| Compound | Symmetry | Method | Result | measured |
|---|---|---|---|---|
| C₄H₁₂Cl₃CuN₂ | C2/c | r²SCAN+rVV10 | computed least direct gap 3.23 eV | - |
| Cr₂Ce₅S₁₂ | C2/m | HSE06 hybrid DFT | computed least direct gap 0.46 eV | - |
| MoScCa₂O₆ | C2/m | HSE06 hybrid DFT | computed least direct gap 1.56 eV | - |
| n = 2 Ruddlesden–Popper Ti₂Sr₃O₇ | - | GW (G0W0@r²SCAN) | computed least direct gap 4.17 eV; quasiparticle weight at valence top 0.74; quasiparticle weight at conduction bottom 0.75; computed band gap with spin-orbit coupling 3.84 eV; computed least direct gap with spin-orbit coupling 4.16 eV | band gap = 3.22 eV (powder, photoelectrochemical photocurrent spectrum) |